crystal & space group & system & method & calculated E$_g$ [eV] & expt. \\
\hline
Sb2OSe2 & C2/m & - & HSE & 1.42 & - \\
Y3PtN & Cmcm & - & r²SCAN & 0.00 & - \\
CoGaSe$_8$V$_3$ & #160 & - & HSE & 1.26 & - \\
Zr2PtP & P21/m & - & r²SCAN & 0.00 & - \\
Al$_5$NbTi$_6$ & #65 & - & HSE & 0.00 & - \\
C$_{13}$H$_{20}$BrNO$_2$ & #2 & - & HSE & 3.95 & - \\
Cl$_2$FOP & #14 & - & GW (G₀W₀@HSE06) & 9.37 & - \\
beta-tin(II) sulfide & - & (001) biaxial strain, ε$_∥$ = +3%, ε$_⊥$ = 0 & SCAN+rVV10 & 0.62 & unstrained SnS (phase not stated): band gap 1.1 eV (indirect, bulk) \\
Hg4RhNi & I4/mmm & - & HSE & 0.00 & - \\
NH$_4$Fe(HCO$_2$)Cl$_2$ & #15 & - & r²SCAN+U+rVV10 & 3.12 & - \\
H$_9$Na$_2$Tc & #189 & - & HSE & 5.61 & - \\
Fe2AlB2 & Cmmm & - & r²SCAN & 0.00 & band gap 0 eV (metallic, no gap) \\